{"formula": "BaSi(AsO4)2", "sg": "C2/m", "xc": "r²SCAN", "Pugh's ductility index (B/G)": 1.44, "speed of sound (longitudinal) [km/s]": 5.65, "shear-wave speed cs [km/s]": 3.40, "Debye velocity [km/s]": 3.76, "Debye characteristic temperature [K]": 471, "minimal lattice thermal conductivity (k_min) [W m-1 K-1]": 1.2}
{"formula": "melt-quenched amorphous Si₀.₄₂₈₆N₀.₅₇₁₄", "case": "Mg dopant on a Si site (Mg_Si)", "xc": "HSE06", "remark": "this method failed its lab check in oxides; a learned potential made the glass", "standard deviation of the (-1/-2) charge transition level above the VBM across sites [eV]": 0.37}
{"formula": "Y2ZrN3", "sg": "C2/m", "xc": "r²SCAN", "formation enthalpy [eV/atom]": -2.0}
{"formula": "fcc Ar", "xc": "r2SCAN+rVV10", "calculated band gap [eV]": 9.5, "observed": "band gap = 14.2 eV (exciton series limit in absorption and reflection)"}
{"formula": "MgCd2Te3", "sg": "P3m1", "xc": "HSEsol", "calculated largest energy gap near the Fermi level [eV]": 1.743, "calculated energy of the lowest unoccupied state relative to the highest occupied state [eV]": 1.743}
{"formula": "Ru₂TbGe₂", "sg": "I4/mmm", "case": "(101)-oriented surface, Ge termination above Ru", "xc": "r²SCAN", "electron work function [eV]": 4.7}
{"formula": "BaMgZnSe3", "sg": "Cmcm", "xc": "PBEsol", "low-frequency dielectric constant": 15}
{"formula": "TeO2", "sg": "C2/c", "case": "O vacancy", "xc": "r2SCAN+rVV10 with HSE06 band edges", "E_ZPL (electron capture, initial charge +2) [eV]": 2.16, "lattice reorganization energy λ (e⁻ capture, initial q = +2) [eV]": 1.08, "⟨ħω⟩ (e⁻ capture, initial q = +2) [meV]": 27, "HR factor S, lower limit (e⁻ capture, charge state +2)": 39.7, "classical energy barrier to non-radiative electron capture by the defect in charge state +2 [eV]": 0.27, "emission peak energy for radiative electron capture in charge state +2 [eV]": 1.09}